DFT results

| Formula | Symmetry | Case | Method | Remark | Result | experiment |
|---|---|---|---|---|---|---|
| LiRhCuGe | Pnma | - | r2SCAN | - | calculated density 8.11 g/cm^3; atomisation energy per atom 4.07 eV per atom; total DOS at the Fermi energy 0.35 per eV per atom | - |
| PdH | F-43m | - | r²SCAN with the coupling to phonons | - | electronic heat capacity coefficient γ_el (r2SCAN functional) 1.41 mJ/(mol K²) | - |
| SiP (silicon phosphide) | C2/m | same cell size and shape as GeP | rVV10 | - | calculated E_g^dir 0.691 eV | unstrained SiP (Cmc21): band gap = 1.71 eV |
| Mn2P (dimanganese phosphide) | P-62m | - | PBEsol | - | heat of formation -0.54 eV per atom | - |
| B1 sodium fluoride | - | P = 4.5 GPa | revPBE | - | hole conductivity effective mass (directional harmonic mean) 2.567 m_e | - |
| beta-brass (CuZn) | Pm-3m | - | WC | - | heat of formation -0.11 eV per atom | formation enthalpy = -24.1 kJ/mol (ordered) |
| KTiCl3 | Pnma | - | r²SCAN+rVV10 | - | largest site-resolved magnetic moment 1.36 Bohr magnetons; saturation magnetisation μ_0M_s 0.00 T | - |
| K2CdO2 | Pbcn | - | HSE06 | - | calculated direct gap E_g^dir 2.78 eV | - |
| HfVWC2 | R3m | - | MACE-MPA-0 (machine-learned potential) | - | K_0 260 GPa | - |
| B6O | R-3m | - | LAK | doubtful | hole conductivity effective mass (directional harmonic mean) 0.514 m_e | - |
| D022 VAl3 | I4/mmm | -2.4% uniaxial strain along [110], other dimensions held | PBE | - | lowest optical-branch frequency at the BZ center (negative for an imaginary mode) 219.9 cm⁻¹ | - |
| Ba2CuUO6 | I4/m | - | r²SCAN+rVV10 | - | calculated density 7.63 g/cm^3; formation energy ΔE_cp relative to the most competing phases -2 meV per atom; atomisation energy per atom 6.06 eV per atom | - |
| CaZnNCl | P-3m1 | - | HSE06 | - | calculated energy gap 2.59 eV | - |
| Hf3S4Se2 | Cm | sheet, 1 ML | PBE+D3(BJ) | - | cleavage energy E_cl 0.40 J/m2 | - |
| cation-ordered rocksalt lithium orthoniobate | - | - | r2SCAN | - | calculated density 3.99 g/cm^3; formation energy ΔE_cp relative to the most competing phases -35 meV per atom; atomisation energy per atom 5.44 eV per atom | - |
| LiLaPo2 | P-3m1 | - | r²SCAN+rVV10 | - | heat of formation -1.32 eV per atom | - |
| Rh3Pb2S2 | R-3m | - | PBE | - | calculated density 9.55 g/cm^3; formation energy ΔE_cp relative to the most competing phases -56 meV per atom; atomisation energy per atom 4.54 eV per atom; total DOS at the Fermi energy 0.51 per eV per atom | density = 9.74 g/cm³ (rhodplumsite, calculated from cell, X-ray) |
| K2NiF6 | Fm-3m | - | r²SCAN+rVV10 | without LO-TO splitting | maximum zone-center phonon frequency (no LO-TO splitting) 659 cm⁻¹ | highest zone-centre phonon = 658 cm⁻¹ (nu3 Ni-F stretch) |
| Fe2TeO6 (iron tellurate) | P2_1 | - | r²SCAN+rVV10 | - | calculated density 5.76 g/cm^3; formation energy ΔE_cp relative to the most competing phases 30 meV per atom; atomisation energy per atom 4.73 eV per atom | - |
| Li2Ti8O17 | C2/m | - | r²SCAN+rVV10 | - | heat of formation -3.22 eV per atom | - |
| ordered K0.5Li1.5Au | P4/nmm | - | r2SCAN | - | heat of formation -0.35 eV per atom | - |
| PtSiS | Pbca | - | r2SCAN | - | calculated density 8.53 g/cm^3; atomisation energy per atom 5.24 eV per atom | - |
| YCoGeH2 | P-6m2 | - | r²SCAN+rVV10 | - | average volume per atom 11.9 Å^3/atom | - |
| Li2CoFe4O8 | P1 | - | r²SCAN+U | - | magnetic moment per atom 0.20 Bohr magnetons per atom | - |
| B2 ScCd | Pm-3m | - | PBEsol | - | dimensionless electron–phonon coupling λ_el-ph 0.254; electron mean free path (EMFP) at 300 K 5.403 nm | - |
| CuNbCl6 | P1 | - | HSE06 | - | calculated energy gap 1.84 eV | - |
| LiMnRe3O12 | P1 | - | r²SCAN+U | - | heat of formation -1.99 eV per atom | - |
| TaNbC | P3m1 | - | PBEsol | without LO-TO splitting | maximum zone-center phonon frequency (no LO-TO splitting) 650 cm⁻¹ | - |
| BeC2O4 | I4/mcm | - | r²SCAN+rVV10 | - | heat of formation -1.62 eV per atom | - |
| Mo | Im-3m | at 15 GPa | AM05 | - | density of states within about 0.2 eV of the Fermi energy 0.603 states/eV per atom; Fermi-surface average of v_F 8.390 10⁵ m/s; direction-averaged ω_p 9.400 eV; mean ρ_0 × λ over crystal directions 5.448 10⁻¹⁶ Ω m² | Mo (Im-3m): product of resistivity and mean free path = 7.7 10⁻¹⁶ Ω m² (film, 295 K, by Fuchs' model, Fuchs-Sondheimer fit of resistivity against thickness); Mo (Im-3m) at ambient pressure: plasma energy = 5.78 eV (from infrared Drude fit, optical) |
| Fe2Ir | I4/mmm | - | r2SCAN | - | heat of formation -0.17 eV per atom | - |
| rocksalt lead selenide | Fm-3m | +3.6% uniaxial strain parallel to [001] | HSE06 | - | calculated energy gap 0.79 eV | unstrained PbSe (NaCl type, Fm-3m): band gap = 0.26 eV (at L) |